{"formula": "Sc3Ti", "sg": "Imm2", "xc": "r2SCAN", "volume per atom [Å^3/atom]": 23}
{"formula": "Zr2CrWTa4C8", "sg": "P-1", "case": "+3% (001) biaxial strain", "xc": "HSE06", "volume per atom [Å^3/atom]": 12}
{"formula": "AgCu3Ga2", "sg": "P3m1", "xc": "r2SCAN", "volume per atom [Å^3/atom]": 14}
{"formula": "Zr2Pd3Ag", "sg": "P4mm", "xc": "PBEsol", "volume per atom [Å^3/atom]": 17}
{"formula": "NbCoSi", "sg": "F-43m", "xc": "r2SCAN", "volume per atom [Å^3/atom]": 15}
{"formula": "Au7Zn", "sg": "Fm-3m", "xc": "r2SCAN+rVV10", "volume per atom [Å^3/atom]": 17}
{"formula": "MgCdTe2", "sg": "P-4m2", "xc": "r2SCAN", "volume per atom [Å^3/atom]": 34}
{"formula": "Ba4Te2I3", "sg": "P-3m1", "xc": "r2SCAN+rVV10", "volume per atom [Å^3/atom]": 45}
{"formula": "TlBiS4", "sg": "P4/mcc", "case": "non-spin-polarized", "xc": "r2SCAN+rVV10", "volume per atom [Å^3/atom]": 24}
{"formula": "Al2Ga3N3O3", "sg": "Pmm2", "xc": "MS0", "volume per atom [Å^3/atom]": 12}
{"formula": "LaY4Rh5", "sg": "P4/mmm", "xc": "r2SCAN", "volume per atom [Å^3/atom]": 21}
{"formula": "Ni2Ga3", "sg": "P-3m1", "observed": "volume = 13.89 Å³/atom (diffraction)", "xc": "r2SCAN", "volume per atom [Å^3/atom]": 14}
{"formula": "Cs2Sb2As4Te", "sg": "P-1", "xc": "r2SCAN+rVV10", "volume per atom [Å^3/atom]": 39}
{"formula": "C12H12N2O2S2Zn", "sg": "Fdd2", "xc": "r2SCAN+rVV10", "volume per atom [Å^3/atom]": 10}
{"formula": "Zr5Te4", "sg": "I4/m", "observed": "volume = 24.74 Å³/atom (293 K, diffraction)", "xc": "r2SCAN+rVV10", "volume per atom [Å^3/atom]": 25}
{"formula": "Hf2NiCu3Al2", "sg": "P3m1", "xc": "r2SCAN", "volume per atom [Å^3/atom]": 15}